Simulation summary

HISS predicts that FeCo₃Pt₃ (Cm, #8) has a density of states within about 0.2 eV of the Fermi level of 0.265 states/eV per atom, a spin polarisation near the Fermi level of -12.58 % and a largest spin moment on one atom of 3.461 μB.
DFT-r2SCAN gives Hf₆CoZn₂ (P6̄2m, #189) a mean Bader basin volume (Hf) of 18.2 Å³, a mean Bader basin volume (Co) of 19.6 Å³ and a mean Bader basin volume (Zn) of 21.3 Å³.
PET-OMAD-S (machine-learned potential) predicts that a neutral Pt vacancy in PtAl3 (Cmcm) (32-atom cell, Al-rich) has a formation energy of 1.21 eV.
DFT-r2SCAN gives BaZn₂Ge₂ (I4/mmm, #139) an interband ε2 (3 eV) of 12 and an interband ε2 (5 eV) of 6.6.
r2SCAN+U shifted to the HSE06 gap predicts that Ce₂Br₅ (P2₁/m, #11) has a refractive index at long wavelengths of 2.34, an electronic permittivity of 5.47, a refractive index at 589 nm of 2.11, a birefringence at long wavelengths of 0.513, a birefringence at 589 nm of 0.370 and an onset of direct absorption at 1 per μm of 1.23 eV.
DFT-HSE06 predicts that electrons in the conduction band of Dion–Jacobson RbNdTa₂O₇ (P4/mmm, #123) has a Seebeck coefficient at 300 K (doping 1e+18 per cm³) of -468 μV/K, a Seebeck coefficient at 300 K (doping 1e+19 per cm³) of -270 μV/K, a Seebeck coefficient at 300 K (doping 1e+20 per cm³) of -83 μV/K and a Seebeck coefficient at 300 K (doping 1e+21 per cm³) of -19 μV/K.
DFT-r2SCAN predicts that MgAl₂GeO₆ (R3, #146) (using the MgAl₂SnO₆ cell parameters) has a mean distance to the nearest neighbour of 1.919 Å and a mean distance from the Ge site to its 6 nearest neighbours of 1.939 Å.
SevenNet-l3i5 (machine-learned potential) predicts that Mg₃Hg₂Se₅ (R3m, #160) (remark: without LO-TO splitting) has a highest zone-center phonon of 288 cm-1.
In experiments on unstrained Mg3V2O8 (Cmce), the optical gap is 3.85 eV (fundamental absorption boundary, optical absorption). DFT-r2SCAN gives magnesium orthovanadate (Cmce, #64) ((001) biaxial strain, ε = +1%) a computed smallest direct gap of 3.697 eV.
As measured, GdPd (Cmcm) has a formation enthalpy of -165.2 kJ/mol, or -0.8561 eV/atom (powder, direct synthesis calorimetry). DFT-r2SCAN gives GdPd (Cmcm, #63) a formation energy of -0.85 eV/atom.
DFT-r2SCAN gives Y₂CoAuC (P4/mmm, #123) a formation energy of -0.61 eV/atom.
HSE06 + spin-orbit coupling predicts that the interface of Zn₀.₈₁₂₅Mg₀.₁₈₇₅O with ZnO, strained to ZnO (101̄0) has an electron barrier from the first layer into the second of -0.232 eV, a computed first layer's gap of 2.844 eV and a computed second layer's gap of 2.471 eV.
DFT-HSE06 gives CeYN₂ (R3̄m, #166) a computed band gap of 0.00 eV.
a dielectric-dependent hybrid + spin-orbit coupling gives the interface of β-Al₀.₇₅In₀.₅Ga₀.₇₅O₃ with β-Ga₁.₇₅In₀.₂₅O₃, strained to β-Ga₂O₃ (2̄01) an electron barrier from the first layer into the second of -0.247 eV, a computed first layer's gap of 4.969 eV and a computed second layer's gap of 4.871 eV.
DFT-HSE06 predicts that BaLaCuTiO₆ (Pmma, #51) has a computed least direct gap of 1.87 eV.
r2SCAN+U predicts that the (331) surface of Ni2In2O7 (Fd-3m) (no spin) (remark: may be polar) has a surface energy of 1.70 J/m2.